Computed values

## monoclinic Mg6Bi3As [Cm, monoclinic]
GGA-PBEsol results
volume per atom: 25.9 Å³/atom

## antiperovskite MgCNi3, at 6 GPa
LDA results
volume per atom: 10.2 Å³/atom

## tetragonal B2NP [P-4m2, tetragonal]
PET-MAD-S 1.6 (machine-learned potential) results
volume per atom: 8.8 Å³/atom

## trigonal HfTiMo2CN3 [P3m1, trigonal], 2 + 2 superlattice
GGA-PBEsol results
volume per atom: 10.4 Å³/atom

## rock-salt titanium(III) nitride
GGA-PBE results
volume per atom: 9.6 Å³/atom
observed: volume 9.49 Å³/atom (diffraction)

## rhombohedral LiNbF6 (lithium hexafluoroniobate) [R-3, rhombohedral]
r²SCAN results
volume per atom: 13.4 Å³/atom

## LaCuOSe [P4/nmm]
r²SCAN results
volume per atom: 18.1 Å³/atom
observed: volume 18.19 Å³/atom (diffraction)

## rhombohedral Cs3AuSn4 [R3m, rhombohedral]
r²SCAN results
volume per atom: 48.9 Å³/atom

## Na2CS3 [P-62m]
r²SCAN results
volume per atom: 20.8 Å³/atom

## rhombohedral CoCO3 (cobaltous carbonate) [R-3c, rhombohedral]
GGA-PBEsol results
remark: not the ground state
volume per atom: 9.0 Å³/atom
observed: volume 9.39 Å³/atom (diffraction)

## rhombohedral Na3FeF6 (trisodium hexafluoroferrate) [R3, rhombohedral]
r2SCAN+U results
volume per atom: 12.8 Å³/atom
observed: Na3FeF6 (P21): volume 12.60 Å³/atom (diffraction)

## monoclinic NbTi3O8 [C2/m, monoclinic]
PET-OMat-S (machine-learned potential) results
volume per atom: 11.1 Å³/atom

## monoclinic Ga5Al4As5Te6 [C2, monoclinic]
r²SCAN results
volume per atom: 27.1 Å³/atom

## trigonal GaAlN2 [P3m1, trigonal]
r2SCAN+D4 results
volume per atom: 10.8 Å³/atom

## Os6RhIr [P-6m2]
r²SCAN results
volume per atom: 14.0 Å³/atom

## tetragonal EuBeCl4 [I41/a, tetragonal]
r²SCAN results
volume per atom: 22.9 Å³/atom